We ran r2SCAN+rVV10 on triclinic C7H7CeN2O8 [P-1] and found that its mean atomic volume is 10 Å³ per atom.

We ran PBEsol on hexagonal P1 Sr1 [P-6m2] and found that its mean atomic volume is 28 Å³ per atom. In the lab, P1 Sr1 (P-62m) shows a volume of 28.14 Å³/atom (diffraction).

We ran PBEsol on tetragonal Lu1 Sc1 Se4 [P4/nmm] (4 + 4 superlattice) and found that its mean atomic volume is 20 Å³ per atom.

When V3Si4Ge2 [C2] is calculated with PBEsol, the mean atomic volume is 13 Å³ per atom.